r2SCAN predicts that Er2NiSn6 (Cmmm) has a volume of 23.9 Å³/atom.
r2SCAN+D4 predicts that demicheleite-(I) (BiSI) (Pnma) has a volume of 31.4 Å³/atom. Measurements on BiSI (Pnma) find a volume of 29.62 Å³/atom (diffraction).
r2SCAN predicts that Nb3F14 (C2/m) has a volume of 13.9 Å³/atom.
PBE+D3(BJ) gives PtS2 (P-3m1) a volume of 17.3 Å³/atom. When PtS2 (P-3m1) is measured, the volume is 18.26 Å³/atom (diffraction).
vdW-DF-cx gives half-Heusler LiInGe (F-43m) a volume of 21.5 Å³/atom.
r2SCAN+U predicts that scheelite SrWO4 has a volume of 14.7 Å³/atom.
r2SCAN predicts that La2MgZn2 (Cmmm) has a volume of 26.4 Å³/atom.
PBEsol predicts that Na2HgS2 (I4/mmm) has a volume of 25.6 Å³/atom.